First-principles data

Task: estimate the HSE06@PBE result for cubic Li₂TaNbO₆ [#225].
Answer: calculated bandgap 3.84 eV

Task: estimate the HSE06+D3 result for 4H-stannic sulfide.
Answer: calculated bandgap 2.00 eV
Measurements on SnS2 (P63mc) find a band gap of 2.22 eV (4-layer polytype, optical absorption).

Q: What does DFT-HSE06 give for tetragonal Tl₅Se₂I [#140]?
A: The calculated bandgap is 1.03 eV.

Task: estimate the HSE06@PBE result for tetragonal bismuth(III) oxybromide.
Answer: calculated bandgap 3.03 eV
In experiments on it, the band gap is 2.75 eV.

Task: estimate the DFT-r2SCAN result for HfZr3N4 [C2/m] (-3% uniaxial strain along [100]).
Answer: calculated bandgap 0.00 eV

Task: estimate the DFT-HSE06 result for the (101̄0) trigonal SrMg₂FeH₈ surface [#164] (d_slab = 11.7 Å) (remark: doubtful).
Answer: calculated bandgap 3.80 eV

Task: estimate the DFT-PBEsol result for tetragonal In₂GaAlAs₄ [#111].
Answer: calculated bandgap 0.24 eV

Q: What does DFT-r2SCAN give for K2TlYO4 [P2/m]?
A: The calculated bandgap is 1.77 eV.

Q: What does DFT-r2SCAN give for tetragonal Rb₄OF₂ [#139]?
A: The calculated bandgap is 1.81 eV.

Q: What does DFT-HSE06 give for tetragonal ZnNi(CN)₄ (zinc nickel cyanide) [#131]?
A: The calculated bandgap is 5.41 eV.

Task: estimate the DFT-HSE06 result for trigonal caesium antimony bromide (-1% uniaxial deformation along [11̄00]).
Answer: calculated bandgap 2.59 eV
When unstrained Cs3Sb2Br9 (layered vacancy-ordered perovskite, P-3m1) is measured, the optical gap is 2.5 eV (powder, UV-vis reflectance).

Task: estimate the SCAN result for W2CSi [Pmm2].
Answer: calculated bandgap 0.00 eV

Task: estimate the revTPSS result for trigonal Y₃AgIr₂ [#164].
Answer: calculated bandgap 0.00 eV

Task: estimate the DFT-r2SCAN result for rhombohedral MgCoH₃ [#167].
Answer: calculated bandgap 1.32 eV

Task: estimate the DFT-HSE06 result for rhombohedral LiUTe₂ [#166].
Answer: calculated bandgap 0.34 eV

Q: What does HSEsol give for ferroselite (iron diselenide) (+1% uniaxial deformation along [001])?
A: The calculated bandgap is 1.52 eV.
Experimentally, unstrained FeSe2 (orthorhombic, Pnnm) has a band gap of 1.0 eV.